Fe5Sn in P-3m1 by r²SCAN → net magnetization 2.19 μB per atom
K3Gd(PO4)2 in P21/m by r²SCAN → net magnetization 0.50 μB per atom; vs experiment: saturation moment per atom 0.4807 μB (powder, in a saturating field, 1.8 K, saturation of M(H) up to 7 T)
Y3Zr2Sb3 in P63/mcm by r2SCAN+rVV10 → net magnetization 0.00 μB per atom
ZrNbCo4 in F-43m by r²SCAN → net magnetization 0.89 μB per atom
PrPdSn in Pnma by r²SCAN (remark: 4f moments left out) → net magnetization 0.00 μB per atom
CaAcHg2 in Fm-3m by r2SCAN+rVV10 → net magnetization 0.00 μB per atom
Ni3Pd in I4/mmm by r²SCAN → net magnetization 0.67 μB per atom; vs experiment: Ni0.75Pd0.25 (alloy, Fm-3m): saturation moment per atom 0.59 μB
NaNpGeO5 in C2/c by r2SCAN+U → net magnetization 0.00 μB per atom
Li3VSe4 in P-43m by r2SCAN+rVV10 → net magnetization 0.00 μB per atom
CrRh4AuGa2 in P4/mmm by r²SCAN → net magnetization 0.00 μB per atom
NaLiPuCl5 in C2/c by r2SCAN+rVV10 → net magnetization 0.62 μB per atom
Fe2Co3Ir2 in C2/m by r²SCAN → net magnetization 1.72 μB per atom